Simulation summary

Crystal, Symmetry, System, observed, Method, Remark, Result
CsGeB3O7, Pna21, -, "volume 13.69 Å³/atom (293 K, diffraction)", r²SCAN, -, volume per atom 13.9 Å³/atom
CuMo6Se6, C2/m, -, -, r²SCAN+rVV10, -, interband contribution to ε2 at 0.5 eV 7.2; interband contribution to ε2 at 0.75 eV 4.4; interband contribution to ε2 at 1 eV 2.7; interband contribution to ε2 at 1.25 eV 4.0; interband contribution to ε2 at 1.5 eV 5.9; interband contribution to ε2 at 2 eV 9.0
PdCrGeO6, P42nm, -, -, r²SCAN and PBEsol+U, -, ν of the strongest IR band 652 cm⁻¹; IIR of the strongest band 2872 km/mol; total IR intensity 10110 km/mol; maximum polar-mode LO frequency ωLO 789 cm⁻¹
ScHfFeCo, P4mm, -, -, r²SCAN, -, calculated Eg^SOC 0.00 eV
"interface of GaAs0.1875Sb0.8125 with AlP0.5625Sb0.4375, (001) orientation, at the in-plane lattice constant of InP", -, -, -, HSE06+SOC, -, hole barrier from the first layer into the second layer 0.865 eV; calculated bandgap of the first layer 0.630 eV; calculated bandgap of the second layer 1.300 eV
MgLa2HfO6, R-3, -, -, SOGGA11, doubtful: it includes the strain energy of another functional's geometry, formation energy per atom -2.94 eV/atom
LaRhPd2Ga4, R-3m, -, -, r²SCAN, -, NN Pd–Ga separation 2.60 Å; NN Rh–Ga separation 2.61 Å; NN La–Ga separation 3.13 Å
TaRuIrPt, Pmmm, -, -, r²SCAN, -, average Bader volume of Ta 11.6 Å^3; average Bader volume of Ru 14.4 Å^3; average Bader volume of Ir 16.7 Å^3; average Bader volume of Pt 16.8 Å^3
NbON, P1, -, -, r²SCAN, -, energy above the convex hull 25 meV per atom; crystal binding energy relative to isolated atoms 6.65 eV/atom; density ρ 6.32 g/cm^3
MgTe, R-3m, "ε_[11-20] = -1%, uniaxial", -, vdW-DF, -, total energy per atom referenced to zero strain 0.320 meV per atom; axial stress under uniaxial loading (tensile positive) -0.321 GPa
Nb3Cr3N, Fd-3m, "(100) surface plane, outermost layer a half layer of Cr2N2, subsurface 2 Cr", -, r²SCAN, -, average surface stress (fxx + fyy)/2 (positive in tension) 0.2 N/m
Ag2NiGeS4, P1, -, -, r²SCAN shifted to the HSE06 gap, -, RI (long-wavelength limit) 2.69; optical dielectric constant 7.24; refractive index n (λ = 589 nm) 3.29; static electronic birefringence 0.153; birefringence at a wavelength of 589 nm 0.328; energy at which direct absorption first reaches 1 per micrometre 1.90 eV